We ran optB88-vdW on KLiCu2Br4 (space group I222) and found that its mean atomic volume is 27 Å3/atom.
We ran DFT-LDA on Au5CuSn6 (space group P-31m) and found that its mean atomic volume is 21 Å3/atom.
We ran PET-OMAD-S (machine-learned potential) on cubic TaC and found that its mean atomic volume is 11 Å3/atom. When it is measured, the volume is 11.04 Å³/atom (diffraction).
When Sc3Rh2Ge3 (space group Cmcm) is calculated with r2SCAN meta-GGA, the mean atomic volume is 18 Å3/atom.